{"formula": "tetragonal Zr5InGa2", "sg": "#140", "xc": "r²SCAN", "net magnetic moment μ [μ_B/atom]": 0.44}
{"formula": "Cs2FeCl4", "sg": "I4/mmm", "xc": "r2SCAN+U+rVV10", "net magnetic moment μ [μ_B/atom]": 0.00}
{"formula": "monoclinic Ca4Fe9O17", "sg": "#5", "xc": "r²SCAN", "net magnetic moment μ [μ_B/atom]": 0.47}
{"formula": "monoclinic La3Y2Co2", "sg": "#12", "xc": "r²SCAN", "net magnetic moment μ [μ_B/atom]": 0.00}
{"formula": "orthorhombic ordered Hf0.25Zr0.75Si2", "sg": "#25", "xc": "r²SCAN", "net magnetic moment μ [μ_B/atom]": 0.00}
{"formula": "monoclinic Ga2Ge2O7", "sg": "#14", "xc": "r²SCAN", "net magnetic moment μ [μ_B/atom]": 0.00}
{"formula": "orthorhombic SrCuMn2F8", "sg": "#65", "case": "in the SrCuFe2F8 lattice", "xc": "GGA-PBEsol", "net magnetic moment μ [μ_B/atom]": 0.75}
{"formula": "cubic Cs4BaNp3O12", "sg": "#229", "xc": "r2SCAN+U", "net magnetic moment μ [μ_B/atom]": 0.00}
{"formula": "cubic CdFeIr2", "sg": "#225", "xc": "LDA", "net magnetic moment μ [μ_B/atom]": 1.05}
{"formula": "ScSbTe3", "sg": "C2/c", "xc": "r2SCAN+rVV10", "net magnetic moment μ [μ_B/atom]": 0.00}
{"formula": "monoclinic CaRu(PO4)2", "sg": "#12", "xc": "r²SCAN", "net magnetic moment μ [μ_B/atom]": 0.00}
{"formula": "orthorhombic V2W2O11", "sg": "#19", "xc": "r2SCAN+U", "net magnetic moment μ [μ_B/atom]": 0.00}
{"formula": "HfCr3N2", "sg": "P4mm", "xc": "optB86b-vdW", "remark": "doubtful", "net magnetic moment μ [μ_B/atom]": 0.43}
{"formula": "Ca3CoRhO6", "sg": "C2/c", "xc": "r2SCAN+U", "net magnetic moment μ [μ_B/atom]": 0.00, "measured": "Ca3CoRhO6 (R-3c): saturation moment per atom = 0.3636 μB (in a saturating field, field-induced saturation magnetisation)"}
{"formula": "cubic ordered W0.875Mo0.125", "sg": "#229", "xc": "GGA-PBEsol", "net magnetic moment μ [μ_B/atom]": 0.00}
{"formula": "hexagonal BiInO2", "sg": "#194", "xc": "GGA-PBEsol", "net magnetic moment μ [μ_B/atom]": 0.00}
{"formula": "orthorhombic EuSn", "sg": "#63", "xc": "r²SCAN", "net magnetic moment μ [μ_B/atom]": 3.58}
{"formula": "tetragonal TiTa2Sb", "sg": "#131", "xc": "r²SCAN", "net magnetic moment μ [μ_B/atom]": 0.00}
{"formula": "hexagonal Zn3In2N4", "sg": "#194", "xc": "r2SCAN+rVV10", "net magnetic moment μ [μ_B/atom]": 0.00}
{"formula": "cubic YbNi4Au", "sg": "#216", "xc": "r²SCAN", "net magnetic moment μ [μ_B/atom]": 0.38}
{"formula": "tetragonal YMgZr2", "sg": "#99", "xc": "r²SCAN", "net magnetic moment μ [μ_B/atom]": 0.10}
{"formula": "MgTi4Co5", "sg": "P4/mmm", "xc": "r²SCAN", "net magnetic moment μ [μ_B/atom]": 0.33}
{"formula": "monoclinic Ca5Co2Sc2O12", "sg": "#5", "xc": "r2SCAN+U", "remark": "the magnetic order is undecided", "net magnetic moment μ [μ_B/atom]": 0.00}
{"formula": "triclinic Mn3Pd6Zn", "sg": "#2", "xc": "r²SCAN", "net magnetic moment μ [μ_B/atom]": 0.00}
{"formula": "Fe2WCSn", "sg": "P4/mmm", "case": "+1% biaxial strain in the (001) plane", "xc": "HSE", "net magnetic moment μ [μ_B/atom]": 0.83}
{"formula": "orthorhombic Bi2FeSbO8", "sg": "#65", "xc": "r2SCAN+U", "net magnetic moment μ [μ_B/atom]": 0.35}
{"formula": "rhombohedral Ag2MnSeO6", "sg": "#146", "case": "magnetic ordering: 120° spiral", "xc": "BLYP", "net magnetic moment μ [μ_B/atom]": 0.00}
{"formula": "rhombohedral Sr4Th3UN8", "sg": "#166", "xc": "r²SCAN", "net magnetic moment μ [μ_B/atom]": 0.08}
{"formula": "Cr2Fe", "sg": "Fmmm", "xc": "GGA-PBEsol", "net magnetic moment μ [μ_B/atom]": 0.60}
{"formula": "tetragonal KTl2Cu2F7", "sg": "#139", "xc": "r²SCAN", "net magnetic moment μ [μ_B/atom]": 0.00}
{"formula": "tetragonal SrCaCoMoO6", "sg": "#85", "xc": "GGA-PBEsol", "net magnetic moment μ [μ_B/atom]": 0.30}
{"formula": "Ti15TaO32", "sg": "P-4m2", "xc": "r2SCAN+U", "net magnetic moment μ [μ_B/atom]": 0.00}